Technetium has a first ionisation energy of 687 kJ/mol.

Tables give the first ionisation energy of cobalt as 760 kJ/mol.

The first ionisation energy of the praseodymium atom is 528 kJ/mol.

For copper, the first ionisation energy is 745 kJ/mol.

Tables give the first ionisation energy of oxygen as 1314 kJ/mol.

The first ionisation energy of the platinum atom is 864 kJ/mol.

The first ionisation energy of neodymium is 533 kJ/mol.

Cadmium has a first ionisation energy of 868 kJ/mol.

The measured first ionisation energy of actinium is 519 kJ/mol.

The element selenium has a first ionisation energy of 941 kJ/mol.